First-principles data

Crystal, Symmetry, Case, Method, Result, experimental value
tetragonal RbCrF3 perovskite, I4/mcm, -, r²SCAN, heat of formation -2.88 eV/atom, -
silicon carbide, P3m1, "[0001], [1-100] shear strain component = +2.25%", GW (G0W0@PBEsol), calculated bandgap energy 2.46 eV, "unstrained SiC (α, P63mc): band gap 3.02 eV (indirect)"
TiCu2Al, Fm-3m, at 4 gigapascals, DFT-LDA, average volume per atom 12.5 Å^3/atom, TiCu2Al (Fm-3m) at ambient pressure: volume 13.66 Å³/atom (diffraction)
BeThO3, P2_1/m, -, r2SCAN+rVV10, lowest optical phonon frequency -100 cm^-1; top of the phonon spectrum at Γ with the LO–TO correction applied 1123 cm^-1, -
LiPO2F2, Pnma, -, PBE0, calculated minimum direct band gap 8.52 eV; crystallographic density Dx 2.48 g/cm3; energy relative to competing phases 29 meV atom⁻¹, -
half-Heusler lithium zinc nitride, -, -, WC, calculated Eg (direct) 0.618 eV, band gap 1.98 eV (photoacoustic spectroscopy)
orthorhombic lanthanum cuprate, -, -, r²SCAN, total magnetic moment per atom 0.00 μB per atom, -
YbZnGe, P6_3mc, "U: 5, valence: 2", "r2SCAN+U, with Yb²⁺ and U = 5 eV", r2SCAN+U energy of the highest occupied 4f state -1.1 eV, -